* KCaAlH6 (P312): r2SCAN meta-GGA volume 15.3 Å³/atom
* EuPaAs2 (R-3m): r²SCAN+rVV10 volume 26.1 Å³/atom
* TlSb3S5 (P2_1/c): r²SCAN+rVV10 volume 25.8 Å³/atom; vs experiment: volume 25.59 Å³/atom (diffraction)
* Pr2Al2Ge (Cmcm): r2SCAN meta-GGA volume 24.8 Å³/atom
* La2Zn3AlGe4 (P-4m2): r2SCAN meta-GGA volume 20.3 Å³/atom
* thortveitite-type cadmium pyroarsenate: r2SCAN meta-GGA volume 13.8 Å³/atom; vs experiment: volume 13.55 Å³/atom (293 K, diffraction)
* Li2CuSn (F-43m): r2SCAN meta-GGA volume 15.3 Å³/atom; vs experiment: volume 15.49 Å³/atom (diffraction)
* cubic rubidium hexaiodotellurate: r²SCANh volume 45.1 Å³/atom
* Ca3Al2Ge2 (Immm): r2SCAN meta-GGA volume 24.8 Å³/atom
* Ta4Nb5Au (P4/mmm): r2SCAN meta-GGA volume 18.0 Å³/atom
* W3GaC2 (P6_3/mmc), -2.4% biaxial strain in the (0001) plane: DFT-LDA volume 11.8 Å³/atom
* SrAlZn2Ga (Imm2): PET-OMAD-S (machine-learned potential) volume 19.7 Å³/atom